| Formula | Symmetry | Method | Volume [Å³/atom] | experiment |
|---|---|---|---|---|
| Th3NpN6 | R-3 | r²SCAN | 17.1 | - |
| Au5AgSb | P4/mmm, #123 | vdW-DF | 21.4 | - |
| ordered Cu2Se0.375S0.625 | P1, #1 | r²SCAN | 16.6 | - |
| KCuGaF6 | C2 | PET-OMat-S (machine-learned potential) | 15.9 | KCuGaF6 (P21/c): volume 13.52 Å³/atom (diffraction) |